{"compound": "Ca2PtGe3", "space_group": "No. 191", "system": "Al replacing Ge (AlGe), 1 in 12", "method": "r²SCAN", "ΔE_sub [eV]": 0.30}
{"compound": "Ti3VWC5", "space_group": "No. 160", "system": "P replacing C (P_{C}) (site 4 of 5), 1 in 20", "method": "r²SCAN+SOC", "mean density of states in a window of roughly ±0.4 eV centred on EF [states/eV per atom]": 0.281}
{"compound": "Sr2LaPaS6", "space_group": "No. 146", "method": "r²SCAN+rVV10", "ΔE(VB1–VB2) [eV]": 0.01}
{"compound": "ScGa7Al24N32 (100) surface", "space_group": "No. 8", "method": "r²SCAN", "specific surface energy [J/m^2]": 2.12}
{"compound": "Na2BeB2O5", "space_group": "No. 15", "system": "vanadium replacing Na", "method": "HSE06", "transition level ε(+2/+1) measured from the VBM [eV]": 2.33, "transition level ε(+2/+1) measured down from the CBM [eV]": 4.43, "transition level ε(+1/0) measured from the VBM [eV]": 6.06, "donor ionization energy (+1/0) [eV]": 0.70, "transition level ε(0/−2) measured from the VBM [eV]": 6.09, "transition level ε(0/−2) measured down from the CBM [eV]": 0.67}
{"compound": "Cd6Ni", "space_group": "No. 148", "method": "HSE06", "elastic stiffness constant C33 [GPa]": 119.4, "elastic stiffness constant C44 [GPa]": 8.51, "Poisson's ratio (Voigt–Reuss–Hill average)": 0.429, "vL (polycrystal) [km/s]": 2.994, "S-wave velocity of the polycrystalline material [km/s]": 1.059, "Debye temperature from elastic constants [K]": 133.3}
{"compound": "Ni2Mn3Sb(PO4)6", "space_group": "No. 1", "method": "r²SCAN+U", "elastic constant C11 [GPa]": 209, "elastic constant C12 [GPa]": 92.0, "elastic constant C13 [GPa]": 105, "elastic constant C22 [GPa]": 207, "elastic constant C23 [GPa]": 115, "elastic constant C33 [GPa]": 200}
{"compound": "SrSiO3", "space_group": "No. 221", "system": "at 600 K", "method": "r²SCAN", "median MFP of heat-carrying phonons [nm]": 10, "κ-weighted median phonon speed [km/s]": 4.6, "median lifetime of heat-carrying phonons [ps]": 2.6}
{"compound": "PdIn5", "space_group": "No. 51", "method": "r²SCAN", "R at λ = 450 nm [%]": 80, "R at λ = 550 nm [%]": 80, "R at λ = 633 nm [%]": 80, "R at λ = 650 nm [%]": 80}
{"compound": "a-AlPBOx (Al:P:B = 65:24:11)", "method": "r²SCAN+rVV10", "remark": "a learned potential made the glass", "volumetric mass density [g/cm^3]": 2.75}
{"compound": "SrCa2P2", "space_group": "P-3m1", "method": "AM05", "formation energy per atom [eV/atom]": -1.17}
{"compound": "CaZrSb2", "space_group": "R3m", "method": "r²SCAN+rVV10", "Zr 4d PDOS per atom integrated over occupied states": 2.9, "occupied Zr 4d band centre relative to EF [eV]": -2.48, "Sb 5s PDOS per atom integrated over occupied states": 1.7, "occupied Sb 5s band centre relative to EF [eV]": -9.30, "Sb 5p PDOS per atom integrated over occupied states": 4.1, "occupied Sb 5p band centre relative to EF [eV]": -2.48}
{"compound": "Al2Sn2Se3S", "space_group": "Fmm2", "method": "LDA", "remark": "without LO-TO splitting", "top zone-centre optical mode [cm-1]": 443}
{"compound": "Zn2Ti3O8", "space_group": "No. 212", "system": "missing Zn atom (VZn), in the growth that favours it most", "method": "r²SCAN with HSE06 band edges", "remark": "further charges may be stable", "formation energy E_f of the defect with charge +2 for a Fermi level at the top of the valence band [eV]": 0.91, "formation energy E_f of the defect with charge +1 for a Fermi level at the top of the valence band [eV]": 2.60, "formation energy E_f of the defect with charge 0 for a Fermi level at the top of the valence band [eV]": 4.63, "formation energy E_f of the defect with charge -2 for a Fermi level at the top of the valence band [eV]": 6.59}
{"compound": "kesterite Cu2BeSnSe4 (110) surface", "system": "terminated by a half-occupied layer of Se, with Se and CuSn beneath", "method": "r²SCAN", "work function [eV]": 5.25}
{"compound": "Li2Sc2PaSe6", "space_group": "C2/m", "method": "r²SCAN", "valence-band hole effective mass at an angle of 13° to a [m₀]": 30}
{"compound": "MnIrZn4", "space_group": "No. 12", "system": "+0.5% uniaxial strain along [100]", "method": "r²SCAN", "a-axis length [Å]": 9.065, "unit cell dimension b [Å]": 4.231, "unit-cell edge length c [Å]": 5.342, "crystal density [g/cm^3]": 10.24, "average nearest-neighbor distance ⟨dNN⟩ [Å]": 2.498, "minimum first-shell distance around Mn [Å]": 2.671}
{"compound": "TiSiO4", "space_group": "I-4", "system": "-1.5% biaxial strain in the (001) plane", "method": "GGA-PBEsol", "remark": "doubtful: the cell's symmetry or starting geometry may have kept it from a lower structure", "calculated energy band gap [eV]": 4.17}
{"compound": "antifluorite Mg2Sn", "space_group": "Fm-3m", "system": "electrons", "method": "HSE06 with spin–orbit coupling", "S at carrier concentration 1e+18 cm⁻³ and T = 300 K [μV K⁻¹]": -67, "S at carrier concentration 1e+19 cm⁻³ and T = 300 K [μV K⁻¹]": -158, "S at carrier concentration 1e+20 cm⁻³ and T = 300 K [μV K⁻¹]": -87, "S at carrier concentration 1e+21 cm⁻³ and T = 300 K [μV K⁻¹]": -40}
{"compound": "Cs2SeF2Cl4", "space_group": "I4/mmm", "method": "WC", "lowest zone-center optical phonon frequency (negative if imaginary) [cm-1]": -27.81}
{"compound": "beta-cristobalite SiO2", "space_group": "No. 227", "system": "+1.5% uniaxial strain along [111]", "method": "PBE0@PBE", "calculated direct gap Eg,dir [eV]": 7.905, "measured": "unstrained SiO2 (P42/mnm): optical gap 8.75 eV (single crystal, 290 K, optical absorption threshold)"}
{"compound": "Ca9(HTe)(OH)17", "space_group": "No. 8", "method": "r²SCAN+rVV10", "formation energy per atom [eV/atom]": -1.94}
{"compound": "C5H8ClN3", "space_group": "C2/m", "method": "r²SCAN+rVV10", "Cl 3p PDOS per atom integrated over occupied states": 5.7, "barycentre of the filled part of the Cl 3p band referenced to the valence band edge Ev [eV]": -1.50}
{"compound": "InGa2", "space_group": "I4/mmm", "system": "on the lattice of InSn2", "method": "r²SCAN+SOC", "remark": "doubtful", "mean density of states in a window of roughly ±0.2 eV centred on EF [states/eV per atom]": 0.543, "Fermi-surface average of vF [10⁵ m/s]": 8.896}